We ran r2SCAN0 on Ba6Ni2SiO7 (P1) (far pair) and found that its calculated widest gap near the Fermi level is 2.213 eV, its calculated gap between filled and empty levels is 2.213 eV, its net spin moment of the cell is 6 μB and its largest spin moment on one atom is 1.624 μB.
As measured, undoped LaAlO3 (perovskite, R-3c) has a band gap of 5.6 eV. We ran HSE06 hybrid DFT on La-site Nb in rhombohedral perovskite LaAlO₃ (1 in 8) and found that its calculated widest gap near the Fermi level is 2.845 eV, its calculated gap between filled and empty levels is 2.156 eV, its net spin moment of the cell is 2 μB and its largest spin moment on one atom is 1.258 μB.
Measurements on YN (Fm-3m) find a band gap of 1.5 eV. We ran HSE06 hybrid DFT on B1 YN and found that its calculated widest gap near the Fermi level is 1.080 eV and its calculated gap between filled and empty levels is 1.080 eV.
Measurements on undoped MgSiAs2 (I-42d) find an optical gap of 1.83 eV (at an unstated temperature). We ran optB88-vdW on Y substituting for Mg in chalcopyrite MgSiAs2 (I-42d) (1 in 16) (remark: doubtful: the moment doesn't fit the electron count, so bands are partly filled on this k-mesh) and found that its calculated widest gap near the Fermi level is 1.403 eV and its calculated gap between filled and empty levels is 0.000 eV.